First-principles data

## LiZr2N3 (Cmcm)
HSE06 results
calculated VBM–CBM gap: 1.35 eV

## Zn₂Ga (I4/mmm, #139), Ge-on-Ga substitution (Ge_Ga), 1 in 9
PBEsol results
remark: doubtful
substitution energy E_sub: 0.46 eV

## Nb₂GaC (R3m, #160)
OFR2 results
density of states within about 0.2 eV of the Fermi energy: 0.393 states/eV per atom
average Fermi velocity: 4.751 10⁵ m/s

## Hf6NbCr2In3 (Cmmm)
HSE06 results
V/N: 19.8 Å3/atom

## Sr₂BiGaS₅ (Cmc2₁, #36)
r2SCAN+rVV10 and r2SCAN results
electron polaron coupling constant α: 1.51
binding energy of the electron polaron: 43 meV
electron polaron mass: 0.44 m_0
Fröhlich α (holes): 2.33
binding energy E_pol of a hole polaron: 67 meV
h⁺ polaron eff. mass: 1.4 m_0

## Sr₄La₂Bi₃O₂ (I4/mmm, #139)
r2SCAN+rVV10 results
ε2 at 3 eV excluding the intraband (Drude) term: 8.2
ε2 at 5 eV excluding the intraband (Drude) term: 7.4

## Nb₃Mo₄ (R-3, #148), Ta-on-Nb substitution (Ta_Nb), 16.7% Ta
r2SCAN+SOC results
density of states within about 0.4 eV of the Fermi energy: 0.594 states/eV per atom

## Mg₂HgTe₃ (Cc, #9)
AMSET (on r2SCAN's bands) results
photodiode electron mobility μn: 142.9 cm²/(V s)
μp in the photodiode: 17.0 cm²/(V s)

## MgSnP₂ (I-42d, #122), +3.6% uniaxial strain along [110], other dimensions held
r2SCAN results
static k value: 11.0

## Ba4Ta2O9 (P63/m), Ti on Ta's site, in the growth that favours it most
r2SCAN with HSE06 band edges results
energy of defect formation with the Fermi level at the gap centre: 0.04 eV

## hexagonal diamond Si (P63/mmc), -0.5% uniaxial strain along [0001]
LDA results
V/N: 19.5 Å3/atom
experimental value: unstrained Si (Fd-3m): volume = 20.02 Å³/atom (298 K, diffraction)

## Ti₃RuAg₄ (P4/mmm, #123)
OFR2 results
density of states within about 0.2 eV of the Fermi energy: 0.762 states/eV per atom
spin polarization ratio near the Fermi energy: 1.67 %
max. atomic spin moment ms: 0.723 Bohr magnetons

## zero-dimensional perovskite Cs₄PbBr₆
revTPSS results
remark: without LO-TO splitting
ω_max(Γ): 118 cm-1
experimental value: Cs4PbBr6 (R-3c): highest zone-centre phonon = 126 cm⁻¹ (film, Raman spectroscopy)

## Ba₅In₃Ga₂Sn (P-6m2, #187)
r2SCAN results
colour parameter L*: 77
color coordinate a*: 2
CIELAB b*: 2
chroma in the CIE L*a*b* colour space: 3

## AuCr₂Se₄ (Fd-3m, #227)
r2SCAN results
net magnetization: 0.78 μB/atom

## In4SnS8 (R3m), holes
HSE06 + SOC results
S at carrier concentration 1e+18 cm⁻³ and T = 300 K: 744 μV K⁻¹
S at carrier concentration 1e+19 cm⁻³ and T = 300 K: 546 μV K⁻¹
S at carrier concentration 1e+20 cm⁻³ and T = 300 K: 347 μV K⁻¹
S at carrier concentration 1e+21 cm⁻³ and T = 300 K: 147 μV K⁻¹

## LiHf(CO3)(PO4) (Pmn21)
r2SCAN results
average Li Bader charge: 0.92 e
average Hf Bader charge: 2.82 e
average C Bader charge: 2.35 e
average P Bader charge: 3.93 e
average O Bader charge: -1.43 e

## MgPd₂Pt (Fm-3m, #225)
r2SCAN results
shortest Mg–Pd bond length: 2.72 Å
shortest Pd–Pt bond length: 2.72 Å

## CoNi₆Sn (P-6m2, #187)
r2SCAN results
electric field gradient Vzz at Co: -1.25 ×10²¹ V/m²
EFG asymmetry (Co): 0.00
Co quadrupolar coupling constant CQ (absolute value): 12.7 MHz
highest Co NQR frequency: 2.72 MHz
electric field gradient Vzz at Sn: 1.50 ×10²¹ V/m²
EFG asymmetry (Sn): 0.00

## Cd2SiO4 (Fddd)
r2SCAN+rVV10 results
C33: 298 GPa
C44: 23.5 GPa
C66: 43.2 GPa

## Ti₂TaIr (P4₂/mmc, #131)
BEEF-vdW results
V/N: 16.3 Å3/atom

## tetragonal Ta₂Se(001) on top of tetragonal Ba₂Nb₅O₉(001)
r2SCAN+rVV10 results
work of interfacial separation: 0.834 J/m2
shortest interfacial contact distance: 3.19 Å
interfacial contact potential: 1.68 eV

## ReIr₃ (P6₃/mmc, #194)
PBEsol results
remark: doubtful
density of states within about 0.2 eV of the Fermi energy: 0.783 states/eV per atom

## CdAlRhO₄ (P4₁22, #91)
r2SCAN results
electron effective mass m*: 0.44 m_0